Q: What does the RPA on the spins' coupling (on r2SCAN+U's orbitals) give for SrCrO2 (P4/mmm, No. 123)?
A: The RPA energy gain of ferromagnetic over antiparallel alignment is -244 meV per magnetic atom.

Task: estimate the HSE06 result for AgCu3S2 (Ibam, No. 72).
Answer: calculated direct band gap 2.05 eV and calculated band gap with SOC 1.72 eV

Task: estimate the r2SCAN+rVV10 with HSE06 band edges result for Cu_In in chalcopyrite copper indium telluride (in the growth limit that most favours this defect) (remark: further charges may be stable).
Answer: charge-state -2 formation energy (E_F at the VB maximum) 1.29 eV

Q: What does a Pourbaix diagram (r2SCAN, with tabulated energies of ions and oxides) give for Ti4C3N (Pm-3m, No. 221) (pH: 1)?
A: The thermodynamic driving force for aqueous decomposition at pH 1 and a potential of 0.3 V is 1.89 eV/atom, the proportion of atoms other than O and H forming aqueous or gaseous species at 0.3 V and pH 1 is 100 % and the PBR based on oxygen-containing solid products (pH 1, 0.3 V) is 0.0.

Task: estimate the HSE06 result for Sc_Si–Ti_Si in 4H-silicon carbide (P6_3mc, No. 186).
Answer: total magnetization for charge state q = 0 1 μ_B and total magnetization for charge state q = -1 0 μ_B

Task: estimate the HSE06 result for K3AgCd2Cl9 (P-3m1, No. 164).
Answer: max. abs. magnetic moment per Ag atom (within atomic spheres) 0.31 μ_B

Q: What does r2SCAN+rVV10 give for AgSn3Te4 (I4/mmm)?
A: The unscreened free-carrier plasma energy ħω_p is 3.70 eV, the smallest principal value of unscreened ħω_p is 3.61 eV, the lowest plasmon frequency is 14.89 eV, the −ε_1/ε_2 at 633 nm is 0.08, the α_s (opaque sample) is 38 % and the T_lum (film thickness 10 nm) is 14 %.

Q: What does strained cells' stresses (r2SCAN+rVV10) give for HgZnSnTe4 (P-42_1m, No. 113) (temperature: 600, bands: hse06, carriers: electrons, doping: 19)?
A: The longitudinal elastic constant supplied to AMSET is 50 GPa.

Q: What does r2SCAN+rVV10 give for Cs3ICl2 (P-3m1, No. 164)?
A: The electric field gradient V_zz at I is 3.58 ×10²¹ V/m², the η_Q(I) is 0.00, the size of the I NMR quadrupolar coupling C_Q is 59.6 MHz, the maximum iodine nuclear quadrupole resonance (NQR) frequency is 17.9 MHz, the electric field gradient V_zz at Cl is -0.32 ×10²¹ V/m² and the η_Q(Cl) is 0.00.

Task: estimate the r2SCAN result for LaBO3 (Cmcm).
Answer: G-modulus 75.1 GPa, Young's modulus 193 GPa, Poisson's ratio ν 0.28, crystal density 5.20 g/cm³, bulk modulus under hydrostatic loading 146 GPa and universal anisotropy index (5G_V/G_R + K_V/K_R − 6) 0.12
Experimentally, LaBO3 (high-temperature monoclinic, P21/m) has a density of 5.12 g/cm³ (X-ray density).

Task: estimate the r2SCAN+rVV10 result for ordered MgTe0.2Se0.8 (I-4m2, No. 119) (evaluated at temperature T = 300 K).
Answer: heat-carrier mean free path (median) 59 nm, median group velocity of heat-carrying phonons 2.1 km s⁻¹ and median lifetime of heat-carrying phonons 28 ps

Q: What does r2SCAN+U shifted to the HSE06 gap give for CaMg14FeO16 (Pmmm)?
A: The direct absorption onset at α = 1 μm⁻¹ is 4.68 eV, the calculated offset of the absorption onset above the band gap is 1.32 eV, the direct absorption onset at α = 10 μm⁻¹ is 6.18 eV, the direct contribution to the absorption coefficient at 589 nm is 0.00 per μm and the η_max of an ideal 0.5 μm thick solar cell (direct transitions only) is 0.0 %.

Task: estimate the r2SCAN+rVV10 result for V_S^× in CuScS2 (P-3m1, No. 164) (μ_S at the S-rich limit).
Answer: defect formation enthalpy ΔH_f 2.5 eV

Q: What does HSE06 give for ZrTiSi (P-62m)?
A: The density of electronic states g(E) within roughly 0.2 eV on either side of the Fermi level is 0.403 states/eV per atom, the arithmetic mean of the Voigt and Reuss shear moduli is 97.30 GPa, the Hill Young's modulus E_H is 239.9 GPa, the single-crystal elastic constant C11 is 285.3 GPa, the single-crystal elastic constant C12 is 71.39 GPa and the single-crystal elastic constant C13 is 109.2 GPa.

Q: What does r2SCAN give for PdPtCuZn (F-43m)?
A: The G-modulus is 63.5 GPa, the Young's modulus is 171 GPa, the Poisson's ratio ν is 0.35, the crystal density is 13.1 g/cm³, the bulk modulus under hydrostatic loading is 189 GPa and the universal anisotropy index (5G_V/G_R + K_V/K_R − 6) is 2.0.

Q: What does HSE06 give for narsarsukite (Na2TiSi4O11)?
A: The calculated VBM–CBM gap is 4.5 eV.

Q: What does r2SCAN give for K3Y(BO3)2 (Pnnm, No. 58)?
A: The shortest B–O bond length is 1.38 Å, the shortest Y–O bond length is 2.25 Å and the shortest K–O bond length is 2.73 Å.

Q: What does r2SCAN+U give for Ti3V2O11 (C2, No. 5)?
A: The incompressibility is 172 GPa.

Q: What does r2SCAN give for Y3O3S (R-3, No. 148)?
A: The number of interstitial electrons per formula unit is 0.31.

Task: estimate the r2SCAN with spin–orbit coupling result for electrons in CaHfS3 (Pnma).
Answer: maximum S²σ/τ at room temperature 22 ×10¹⁰ W/(m K² s), maximum S²σ/τ at 600 K 49 ×10¹⁰ W/(m K² s) and maximum S²σ/τ at 900 K 70 ×10¹⁰ W/(m K² s)

Task: estimate the LDA result for Ga_i^× in In5GaSe4S2 (P3m1, No. 156) (36-atom simulation cell).
Answer: calculated width of the largest electronic gap close to E_F 0.525 eV and calculated energy of the lowest unoccupied state relative to the highest occupied state 0.000 eV

Task: estimate the HSE06 result for V4O5F7 (P1, No. 1).
Answer: calculated VBM–CBM gap 3.0 eV

Task: estimate the HSE06 result for the (010) surface of Rb2CaBr4 (C2/m) (10.8 Å film).
Answer: calculated direct gap E_g,dir 4.816 eV

Q: What does r2SCAN give for WNi5Ir4 (P-1, No. 2)?
A: The W magnetic moment is -0.06 μ_B.

Q: What does r2SCAN+rVV10 give for CsPbSeF (R-3m, No. 166)?
A: The average volume per atom is 31 Å^3/atom.

Task: estimate the r2SCAN0 result for CaZn2P2 (P-3m1, No. 164).
Answer: calculated VBM–CBM gap 2.4 eV

Task: estimate the OFR2 result for FeB-type MnB (Pnma).
Answer: density of electronic states g(E) within roughly 0.4 eV on either side of the Fermi level 0.462 states/eV per atom, spin polarization ratio near the Fermi energy 27.30 % and largest on-site spin moment 1.995 μ_B

Task: estimate the r2SCAN with HSE06 band edges result for Sb_Sn in CaSnF6 (Fm-3m, No. 225) (in the growth limit that most favours this defect).
Answer: charge-state +1 formation energy (E_F at the VB maximum) -4.52 eV and charge-state -1 formation energy (E_F at the VB maximum) 7.26 eV

Task: estimate the r2SCAN result for ScZrNiRu (Pmmm, No. 47).
Answer: elastic constant C44 50.1 GPa, elastic constant C55 54.9 GPa and elastic constant C66 61.4 GPa

Q: What does r2SCAN with spin–orbit coupling give for ordered Sr0.2Ca0.8Te (I4/mmm, No. 139)?
A: The σ_a/τ (undoped, 900 K) is 0.00025 ×10¹⁸ per Ω m s and the σ_cc/τ at zero doping and T = 900 K is 0.00021 ×10¹⁸ per Ω m s.

Task: estimate the r2SCAN+rVV10 result for Tl2Sn3Te4 (C2/m).
Answer: C_abs/V of a small sphere in water (400–700 nm) 8.6 μm²/μm³ and C_abs/V of a small sphere in water (700–1350 nm) 1.9 μm²/μm³

Q: What does r2SCAN give for Y2CoPt3Ge4 (P-4m2, No. 115)?
A: The calculated VBM–CBM gap is 0.0 eV.